We ran HSE06 on P4ON6 in Pnnm and found that its theoretical electronic band gap is 6.02 eV.
We ran GW (G0W0 from r2SCAN) on AlF3 in P4/nmm and found that its theoretical electronic band gap is 13.30 eV. Experimentally, AlF3 (R-3c) has a band gap of 11.0 eV (approximate value).
When Ni5ZnTe in P4/mmm is calculated with HSE06, the theoretical electronic band gap is 0.00 eV.
We ran r2SCAN0 on chalcopyrite AgInSe2 (geometry optimized at the r²SCAN+rVV10 level) and found that its theoretical electronic band gap is 1.79 eV. In the lab, AgInSe2 (I-42d) shows a band gap of 1.2 eV (powder, optical band gap).
When ZrTeSe in P3m1 is calculated with r2SCAN+D4, the theoretical electronic band gap is 0.00 eV.
We ran r²SCAN on ordered K1.5Li0.5BeH4 in P-3m1 and found that its theoretical electronic band gap is 5.10 eV.
We ran HSE06 on Ti2As in I4/mmm and found that its theoretical electronic band gap is 0.00 eV.
When Mn3Sc2In6Al13O36 in Cm is calculated with HSE06, the theoretical electronic band gap is 2.37 eV.
We ran PBEsol+SOC on Pt7Ni in Fm-3m (+2% biaxial strain in the (001) plane) and found that its theoretical electronic band gap is 0.00 eV.
We ran HSE06 on CaWON2 in Pmc21 and found that its theoretical electronic band gap is 2.44 eV.
We ran GLLB-SC on BaMg2SeS2 in Immm (uniaxially strained by -1.5% along [001]) and found that its theoretical electronic band gap is 3.79 eV.
We ran HSE06 on CuMnO2F2 in Cmmm and found that its theoretical electronic band gap is 0.00 eV.
We ran HSE06 on C12H14N2O8S2 in P21/c and found that its theoretical electronic band gap is 4.69 eV.
When Na3RuO5 in P3121 is calculated with HSE06, the theoretical electronic band gap is 2.08 eV.
When LaZrPO6 in P312 is calculated with HSE06, the theoretical electronic band gap is 4.71 eV.
We ran r2SCAN+rVV10 on Pt2NiAl4(10-10) in R-3m (4.8 Å slab) and found that its theoretical electronic band gap is 0.00 eV.
When monoclinic NaSbS2 in C2/c is calculated with B3LYP, the theoretical electronic band gap is 2.30 eV. As measured, NaSbS2 (C2/c) has a band gap of 1.73 eV (monoclinic, powder, 300 K, UV-Vis diffuse reflectance).
We ran HSE06 on HfNb3O6 in R-3 and found that its theoretical electronic band gap is 2.00 eV.
When epsilon-Au3In (+2.25% isotropic strain within the (001) plane) is calculated with HSE06, the theoretical electronic band gap is 0.00 eV.
We ran r²SCAN on NbFePd6 in P4/mmm and found that its theoretical electronic band gap is 0.00 eV.
When La2Mo2O7 in Pnnm is calculated with HSE06, the theoretical electronic band gap is 1.10 eV.
When K2Na2OsO6 in C2/m is calculated with HSE06, the theoretical electronic band gap is 2.52 eV.
We ran HSE06 on C12H10CuIN6 in P-1 and found that its theoretical electronic band gap is 2.27 eV.
When ordered AlTa0.5Nb0.5O4 in Cm is calculated with GW (G0W0 from PBEsol), the theoretical electronic band gap is 5.83 eV.